Y4HfN5 (space group I4/m, tetragonal), (1 1 0) facet, 16.0 Å film
functional: HSE06
calculated VBM–CBM gap: 0.00 eV

Sc4S3O3 (space group C2)
functional: BLYP
calculated VBM–CBM gap: 2.09 eV

Mg2SCl2 (space group P-3m1, trigonal)
functional: DD-r2SCANH
calculated VBM–CBM gap: 6.66 eV

HfSnS4 (space group C2/c)
functional: LDA
calculated VBM–CBM gap: 0.72 eV

ordered LiMg6In0.5Ga0.5S8 (space group P4/mmm, tetragonal), start: r²SCAN
functional: GW (G0W0@r2SCAN)
calculated VBM–CBM gap: 3.35 eV

Pb5ZnS5Te (space group Cm, monoclinic)
functional: r2SCAN0
calculated VBM–CBM gap: 2.34 eV

ordered GaAs0.8Sb0.2 (space group I-4m2, tetragonal), (1 0 0) facet, 8.1 Å film
functional: HSE06
calculated VBM–CBM gap: 1.35 eV

ordered MoSe0.5S1.5 (space group P-6m2, hexagonal)
functional: GW (G0W0@r2SCAN)
calculated VBM–CBM gap: 1.25 eV
observed: MoSe0.5S1.5 (alloy, P63/mmc): optical gap 1.79 eV (1 layer, photoluminescence)

K2FeF6 (space group C2/m, monoclinic)
functional: HSE06
calculated VBM–CBM gap: 2.19 eV

KPuO2 (space group P63/mmc, hexagonal)
functional: HSE06
calculated VBM–CBM gap: 1.54 eV

ordered Cs0.5K0.5EuSb (space group P4mm, tetragonal)
functional: HSE06
calculated VBM–CBM gap: 1.29 eV

Mg3S2Te (space group P-3m1, trigonal), -3% uniaxial strain along [11-20]
functional: PBE0
calculated VBM–CBM gap: 1.24 eV

AlVTe2O8 (space group P21/c, monoclinic)
functional: rev-vdW-DF2
calculated VBM–CBM gap: 2.56 eV
observed: band gap 2.9 eV (UV-vis diffuse reflectance)

TlNdP4O12 (space group P21/c)
functional: HSE06
remark: 4f levels left out
calculated VBM–CBM gap: 6.77 eV

In3Se4 (space group P-3m1, trigonal)
functional: vdW-DF3-opt2
calculated VBM–CBM gap: 0.00 eV
observed: In3Se4 (phase not stated): optical gap 0.55 eV (approximate, self-doped n-type)

C12H16Cl3Cu3N4 (space group P-1, triclinic)
functional: HSE06
calculated VBM–CBM gap: 2.52 eV

Pt8Ge (space group I4/mmm), (001) surface, 5.9 Å film
functional: HSE06
calculated VBM–CBM gap: 0.00 eV

RbSc2Cl7 (space group Cmmm), -3% biaxial strain in the (001) plane
functional: PBEsol
calculated VBM–CBM gap: 2.34 eV

ordered Sc2In0.5Al0.25Ga0.25 (space group Imm2, orthorhombic), +4.5% biaxial strain in the (100) plane
functional: HSE06
calculated VBM–CBM gap: 0.00 eV

α-WB (space group I41/amd)
functional: r2SCAN
calculated VBM–CBM gap: 0.00 eV
observed: band gap 0 eV (a metal, no gap)

ordered In0.5Al0.5As (space group R3m, rhombohedral)
functional: HSE06
calculated VBM–CBM gap: 1.32 eV

Ti4Pt4Pb3Si (space group Amm2, orthorhombic)
functional: DD-RSH-CAM
calculated VBM–CBM gap: 0.70 eV

NaRbZnS2 (space group P3m1)
functional: HSE06
calculated VBM–CBM gap: 2.04 eV

La3Rh4Sn4 (space group Immm, orthorhombic)
functional: BEEF-vdW
calculated VBM–CBM gap: 0.00 eV

AgCdPS4 (space group I-4), on the lattice of NaCdPS4
functional: evGW0@r2SCAN
calculated VBM–CBM gap: 3.08 eV

C5H5NSe3 (space group P-1, triclinic)
functional: HLE17
calculated VBM–CBM gap: 0.96 eV

Li2MgAl (space group F-43m, cubic)
functional: r2SCAN
calculated VBM–CBM gap: 0.00 eV

AgCrTeF2 (space group P4/mmm, tetragonal), spins parallel
functional: r2SCAN
calculated VBM–CBM gap: 0.00 eV

Cd2GeSe4 (space group I-42m, tetragonal), +2.4% biaxial strain in the (001) plane
functional: r2SCAN
calculated VBM–CBM gap: 1.72 eV

TbP5O14 (space group P21/c)
functional: HSE06
remark: 4f levels left out
calculated VBM–CBM gap: 7.53 eV

Ge4S5Se3 (space group Pm), on the lattice of Pt4S5Se3
functional: HSE06+D3(BJ)
remark: doubtful: it relaxed to a cell whose proportions differ from the given one's by over 8%
calculated VBM–CBM gap: 0.00 eV

Sr3SSe2 (space group Immm, orthorhombic), (0 1 0) facet, 12.3 Å film
functional: r2SCAN
calculated VBM–CBM gap: 2.75 eV